formula & method & conventional cell volume \\
\hline
YZn3 (Pnma, Z = 4, diffraction) & experiment & 298 Å³, or 18.62 Å³ per atom \\
C7H2O3 (P21/c, Z = 4, 296 K, diffraction) & experiment & 504.7 Å³, or 10.51 Å³ per atom \\